Reported measurements

As measured, HfNiSn (F-43m, 12 atoms per cell, quoted from Jeitschko) is found to have a unit cell volume of 225.1 Å³.
PbBi2S4 (orthorhombic galenobismutite, Pnam, Pnma, 28 atoms per cell, Pnam setting, X-ray diffraction) was studied experimentally, and its unit cell volume equals 705.3 Å³.